{"formula": "carbon disulphide", "sg": "R-3c", "xc": "r2SCAN+D3(BJ)", "V/N [Å³/atom]": 26}
{"formula": "CeFe2P2", "sg": "I4/mmm", "xc": "PBEsol", "V/N [Å³/atom]": 14}
{"formula": "C6H12N2S4", "sg": "P-1", "case": "at 4 GPa", "xc": "MACE-MPA-0+D3(BJ) (machine-learned potential)", "V/N [Å³/atom]": 9}
{"formula": "PbHgCu2Se4", "sg": "I-42m", "xc": "PBEsol", "V/N [Å³/atom]": 25}
{"formula": "V2MgCuO6", "sg": "Amm2", "xc": "r2SCAN+U", "V/N [Å³/atom]": 14}
{"formula": "ZnLa2O4", "sg": "P42/ncm", "xc": "r²SCAN", "V/N [Å³/atom]": 14}
{"formula": "In2MgGe2", "sg": "P-3m1", "xc": "r²SCAN", "V/N [Å³/atom]": 23}
{"formula": "HfSc5N6", "sg": "C2/m", "xc": "r²SCAN", "V/N [Å³/atom]": 11}
{"formula": "PdCeAs2", "sg": "P4/nmm", "xc": "PET-OMat-S (machine-learned potential)", "V/N [Å³/atom]": 20}
{"formula": "bismuth orthoniobate", "sg": "Cm", "xc": "r²SCAN", "V/N [Å³/atom]": 15, "expt.": "BiNbO4 (P-1): volume = 13.55 Å³/atom (diffraction)"}
{"formula": "AlInTiY", "sg": "P4mm", "xc": "r2SCAN+D3(BJ)-ATM", "remark": "not the ground state", "V/N [Å³/atom]": 21}
{"formula": "WNpTlO6", "sg": "Cm", "xc": "r2SCAN+U", "V/N [Å³/atom]": 18}
{"formula": "VIrAgO6", "sg": "P-31c", "xc": "r²SCAN", "V/N [Å³/atom]": 12}
{"formula": "SnNi8La3", "sg": "R3m", "xc": "r²SCAN", "V/N [Å³/atom]": 16}
{"formula": "Ba2TlO3Br", "sg": "P4/nmm", "xc": "r²SCAN", "V/N [Å³/atom]": 21}
{"formula": "α-Ga2O3", "sg": "R-3c", "xc": "PBEsol", "V/N [Å³/atom]": 10, "expt.": "Ga2O3 (C2/m): volume = 10.44 Å³/atom (273 K, diffraction)"}
{"formula": "PrSmO2Cl2", "sg": "P4mm", "xc": "r²SCAN", "V/N [Å³/atom]": 18}
{"formula": "CaPt2Ga4", "sg": "Pnma", "xc": "r²SCAN", "V/N [Å³/atom]": 18}
{"formula": "H5O9KS2", "sg": "P21/c", "xc": "r²SCAN", "V/N [Å³/atom]": 12}
{"formula": "GaZnCu2Te4", "sg": "I-4", "case": "+0.5% uniaxial strain along [100]", "xc": "r²SCAN", "V/N [Å³/atom]": 27}
{"formula": "SnMnRb2I6", "sg": "R-3", "xc": "r2SCAN+U+rVV10", "V/N [Å³/atom]": 41}
{"formula": "Ga2In6PdO8", "sg": "Fm-3m", "xc": "r²SCAN", "V/N [Å³/atom]": 15}
{"formula": "VAg3Te4", "sg": "P-43m", "case": "-2% biaxial strain in the (110) plane", "xc": "PBEsol", "V/N [Å³/atom]": 30}
{"formula": "YFe5B2", "sg": "Immm", "xc": "r²SCAN", "V/N [Å³/atom]": 12}